Simulation summary

compound	space group	system	observed	method	remark	result
rhombohedral GaS (gallium(II) sulfide)	R-3m, rhombohedral	H interstitial, in the growth that favours it most	-	r2SCAN+rVV10 with HSE06 band edges	-	E_f(q = +1, EF = E_VBM) 0.71 eV; E_f(q = 0, EF = E_VBM) 2.47 eV; E_f(q = -1, EF = E_VBM) 3.05 eV
orthorhombic C4H11NO2Se	Pmn21, orthorhombic	-	-	r2SCAN+rVV10	-	average electron effective mass 1.00 mₑ
trigonal PbCd3SSe3	P3m1, trigonal	-	-	PET-OMAD-S (machine-learned potential)	-	mean atomic volume 29.4 Å^3/atom
orthorhombic RuB2 (ruthenium diboride)	Pnma, orthorhombic	-	RuB2 (Pmmn): density = 7.567 g/cm³ (X-ray)	r2SCAN+rVV10	-	density ρ 7.80 g/cm^3; decomposition energy (negative if stable) 111 meV atom⁻¹; cohesive energy 6.61 eV atom⁻¹
CuTiPSe5	P-1	Cu on Ti's site, site 2i at 0.23 0.5 0.5	-	HSE	further charges may be stable	(1−/2−) defect level above the top of the valence band 0.60 eV; (1−/2−) defect level below the bottom of the conduction band 0.33 eV
ZrW2O8	P213	Er on Zr's site	-	r2SCAN with HSE06 band edges	-	non-4f unpaired-electron count for net charge +1 0.00; non-4f unpaired-electron count for net charge 0 1; non-4f unpaired-electron count for net charge -1 0.00
LaAuIn2	Cmcm	-	-	r²SCAN	-	total DOS at the Fermi energy calculated with SOC 0.43 per eV per atom
tetragonal GeO2(101) covered by rhombohedral LaAlO3(10-11)	-	-	-	r2SCAN+rVV10	-	shortest distance across the interface 1.89 angstrom
monoclinic NaH3Se2O6 (sodium trihydrogen selenite)	P21/c, monoclinic	-	formation enthalpy = -1316.6 kJ/mol (single crystal, 298.15 K, solution/reaction calorimetry)	BLYP	-	enthalpy of formation -0.99 eV atom⁻¹
tetragonal Na2Ag2Cl3Br	P4/mmm, tetragonal	-	-	GGA-PBEsol	-	mean atomic volume 21.7 Å^3/atom
amorphous TeO2	-	Sb on Te's site	-	HSE	this method failed its lab check; a learned potential made the glass	standard deviation of the (+1/0) trap level above EV among sites 0.42 eV; standard deviation of the (0/-1) trap level above EV among sites 0.34 eV; standard deviation of the (+1/-1) trap level above EV among sites 0.31 eV
orthorhombic MnPd2	Pnma, orthorhombic	-	-	r²SCAN	-	enthalpy of formation -0.45 eV atom⁻¹
orthorhombic Mg2NiO4	Imma, orthorhombic	-	-	r2SCAN+U	-	Fröhlich α (electrons) 1.35; binding energy of the electron polaron 96 meV; electron polaron mass 1.5 mₑ; αh 1.89; hole-polaron binding energy Eb 138 meV; m_pol (holes) 3.9 mₑ
Tl2Mg(CO3)2	R-3	-	-	r2SCAN+rVV10	-	electric field gradient (EFG) Vzz at carbon nuclei 2.98 ×10²¹ V/m²; C quadrupolar asymmetry parameter ηQ 0.00; electric field gradient (EFG) Vzz at oxygen nuclei 11.9 ×10²¹ V/m²; O quadrupolar asymmetry parameter ηQ 0.93; magnitude of CQ(O) 7.39 MHz; highest zero-field quadrupole resonance frequency of the O nuclei 1.98 MHz
Pu2O3	Ia-3	-	Pu2O3 (P-3m1): volume = 15.21 Å³/atom (diffraction)	r²SCAN	-	mean atomic volume 16.6 Å^3/atom
triclinic GaPSeS3	P1, triclinic	Se-on-S antisite defect, site 1a at 0.15 0.09 0.74, in the growth that favours it most	-	r2SCAN with HSE06 band edges	further charges may be stable	midgap formation energy 0.03 eV